DFT results

Task: estimate the r2SCAN meta-GGA result for the (101̄) surface plane of monoclinic K₂ZnGeS₄ (C2/c, #15).
Answer: surface energy γ 0.1 J/m2

Q: What does r²SCAN+rVV10 shifted to the HSE06 gap give for PuBr2Cl5 (C2/m)?
A: The calculated offset of the absorption onset above the band gap is 0.11 eV, the direct optical absorption onset E_onset at 10 μm⁻¹ is 2.22 eV, the 589 nm absorption coefficient due to k-conserving transitions is 3.8 per μm and the ideal solar conversion efficiency of a 0.5 micron thick PV cell without phonon-assisted absorption is 28.0 %.

Task: estimate the HSE06 hybrid DFT result for Bi3SnO7 (C2221).
Answer: calculated band gap 0.7 eV

Q: What does r²SCAN+rVV10 give for triclinic C₁₅H₁₀ClFO₃S (P1̄, #2)?
A: The mean Bader basin volume V_Bader of C is 10.1 Å3, the mean Bader basin volume V_Bader of H is 6.1 Å3, the mean Bader basin volume V_Bader of O is 16.6 Å3, the mean Bader basin volume V_Bader of S is 6.7 Å3, the mean Bader basin volume V_Bader of Cl is 31.1 Å3 and the mean Bader basin volume V_Bader of F is 16.2 Å3.

Task: estimate the r²SCAN+rVV10 with HSE06 band edges result for a F atom occupying a Se lattice site (F_Se) in triclinic YPSe₃S (P1̄, #2) (2i site at (0.08, 0.04, 0.73)).
Answer: (+/0) defect level above the top of the valence band 0.82 eV, (+/0) defect level below the bottom of the conduction band 1.33 eV, (0/-) defect level above the top of the valence band 1.20 eV and (0/-) defect level below the bottom of the conduction band 0.95 eV

Q: What does DFT (PBEsol) give for the (010) surface plane of monoclinic Cu₂HgSiSSe₃ (Cm, #8) (film 4.0 angstroms in thickness)?
A: The surface energy γ is 0.4 J/m2.

Task: estimate the r2SCAN meta-GGA result for trigonal AcTc₂O₈I (P3̄m1, #164).
Answer: electron density-of-states effective mass 2.7 m_e, conduction band effective density of states N_c at 300 K 1.1e+20 per cm³, energy separation to the next conduction band 0.00 eV, valence-band hole effective mass 28 m_e, effective hole mass for density of states calculations 32 m_e and N_v at 300 K 4.5e+21 per cm³

Q: What does HSE06 hybrid DFT give for monoclinic La₂ZnPdO₆ (P2₁/c, #14)?
A: The calculated band gap is 2.9 eV.

Q: What does r²SCAN+rVV10 give for monoclinic lutetium(III) chloride (C2/m, #12)?
A: The Lu 5d orbital occupancy per atom is 1.7, the Lu 4f orbital occupancy per atom is 14, the occupied Lu 4f band centre relative to the VBM is -2.61 eV, the Cl 3p orbital occupancy per atom is 5.4 and the occupied Cl 3p band centre relative to the VBM is -1.38 eV.

Task: estimate the r2SCAN meta-GGA result for monoclinic tellurium pentoxide (P2₁, #4).
Answer: mean onsite force constant of the tellurium atoms 544 N/m and mean onsite force constant of the oxygen atoms 234 N/m

Q: What does HSE06+BSE give for rhombohedral potassium hexafluoroarsenate(V) (R3̄, #148) (uniaxial strain ∥ [0001]: +3%)?
A: The binding energy of the lowest Q = 0 exciton is 3.644 eV, the energy of the first bright exciton is 5.706 eV and the n(589 nm) with excitonic effects is 1.471.

Task: estimate the r2SCAN meta-GGA result for trigonal EuGaTeO₆ (P312, #149).
Answer: m_h (∥ ab) 4.2 m_e and m*_h,∥c 4.0 m_e

Task: estimate the r2SCAN meta-GGA result for β-trilithium nitride.
Answer: B/G ratio 1.43, longitudinal sound velocity v_L 8.97 km s⁻¹, shear sound velocity 5.39 km s⁻¹, average speed of sound 5.97 km s⁻¹, characteristic Debye temperature Θ 873 K and κ_min 2.7 W/mK
Experiment gives Li3N (alpha, hexagonal, P6/mmm) a Debye temperature of 670 K (single crystal, calorimetric, heat-pulse relaxation calorimetry).

Task: estimate the r2SCAN meta-GGA result for trigonal BaHfAs₂O₈ (P3̄m1, #164) (same cell size and shape as BaHfP₂O₈).
Answer: onset of the high-absorption region (α ≥ 10/μm) 6.179 eV, reflectance (589 nm) 8.314 %, real refractive index (589 nm) 1.810, extinction coefficient k at 589 nm 0.000, real refractive index (193 nm) 2.536 and extinction coefficient k at 193 nm 0.459

Q: What does r2SCAN meta-GGA give for BaCu2Zn9 (I41/amd)?
A: The mean atomic volume is 16 Å3/atom.

Q: What does r²SCAN+rVV10 give for FrAuSiS3 (C2/m)?
A: The mean onsite force constant of the francium atoms is 25 N/m, the mean onsite force constant of the gold atoms is 134 N/m, the mean onsite force constant of the silicon atoms is 307 N/m and the mean onsite force constant of the sulfur atoms is 170 N/m.

Q: What does r²SCAN+rVV10 give for trigonal Mg₂Ga₂Se₂S₃ (P3̄m1, #164)?
A: The ω_max is 462 cm-1, the average phonon frequency ⟨ω⟩ is 206 cm-1, the Θ_D from the first moment of the phonon DOS is 396 K, the largest gap in the vibrational density of states (VDOS) is 47 cm-1, the E_ZPE is 38.4 meV atom⁻¹ and the constant-volume specific heat capacity at 298 K is 0.462 J/(g K).

Task: estimate the r²SCAN+rVV10 result for a-Si₀.₇Al₀.₃OxNy (N/(N+O) = 0.26) (remark: a learned potential made the glass; this method failed its lab check; its conductivities tend to be low).
Answer: AF thermal conductivity at 100 K 0.462 W/mK, AF thermal conductivity at 150 K 0.694 W/mK, AF thermal conductivity at 200 K 0.866 W/mK, AF thermal conductivity at 250 K 0.992 W/mK, AF thermal conductivity at 400 K 1.22 W/mK and AF thermal conductivity at 500 K 1.30 W/mK

Task: estimate the r2SCAN meta-GGA result for Mo₃Pt/amorphous HfSiO₄ (remark: a learned potential made the glass).
Answer: Φ_m,vac (separated metal slab) 4.020 eV and unrelaxed W_sep 1.563 J/m2

Q: What does evGW0@r²SCAN give for SrPtO3 (P6322) (on the lattice of CaPtO3)?
A: The calculated band gap is 4.7 eV.

Task: estimate the r²SCAN+rVV10 result for glassy Si$_{0.77}$Y$_{0.18}$B$_{0.05}$O$_{x}$ (remark: a learned potential made the glass).
Answer: c_v (harmonic, 100 K) 0.244 J/(g K), c_v (harmonic, 150 K) 0.375 J/(g K), c_v (harmonic, 200 K) 0.484 J/(g K), c_v (harmonic, 250 K) 0.575 J/(g K), c_v (harmonic, 300 K) 0.650 J/(g K) and c_v (harmonic, 400 K) 0.764 J/(g K)

Q: What does r2SCAN meta-GGA give for the (010) surface plane of orthorhombic sodium tetrahydrogallate (Cmcm, #63) (terminated by 2 H, with NaGa beneath)?
A: The H surface-atom displacement along the outward normal, referenced to the slab center is -0.01 angstrom.

Q: What does r²SCAN+rVV10 give for C15H21BrO2 (P21)?
A: The electric field gradient V_zz at Br is 73.0 ×10²¹ V/m², the EFG asymmetry parameter η at the Br site is 0.08, the Br quadrupolar coupling constant C_Q (absolute value) is 545 MHz and the max. NQR freq. (Br) is 273 MHz.

Q: What does r²SCAN+rVV10 give for monoclinic Sr₃Ge₂P₄ (P2₁/c, #14) (temperature: 600 K)?
A: The median phonon MFP for thermal transport is 32 nm, the median heat-carrier speed is 2.6 km s⁻¹ and the median lifetime of heat-carrying phonons is 10 ps.